Formula & Symmetry & System & Theory & Mn²⁺ photoluminescence (PL) energy [eV] \\
\hline
brucite Mg(OH)2 & P-3m1 & - & a hybrid's calculation of manganese's light (HSE06 ΔSCF on r2SCAN+U's structure, scaled to measurement) & 1.58 \\
MgB2H2F6 & R-3 & - & a hybrid's calculation of manganese's light (HSE06 ΔSCF on r2SCAN+U's structure, scaled to measurement) & 2.28 \\
ZnNa2Si2O6 & Fdd2 & ion: Mn2+ & a hybrid's calculation of manganese's light (HSE06 ΔSCF on r2SCAN+U's structure, scaled to measurement) & 2.22 \\
langbeinite-type W3Mg2Cs2O12 & - & ion: Mn2+ & a hybrid's calculation of manganese's light (HSE06 ΔSCF on r2SCAN+U's structure, scaled to measurement) & 1.82 \\
SnZn2F6 & P-31m & - & a hybrid's calculation of manganese's light (HSE06 ΔSCF on r2SCAN+U's structure, scaled to measurement) & 1.96 \\
BiCd2O6P & Cmc21 & - & a hybrid's calculation of manganese's light (HSE06 ΔSCF on r2SCAN+U's structure, scaled to measurement) & 1.93 \\
CaTiB2O6 & R-3 & - & a hybrid's calculation of manganese's light (HSE06 ΔSCF on r2SCAN+U's structure, scaled to measurement) & 2.30 \\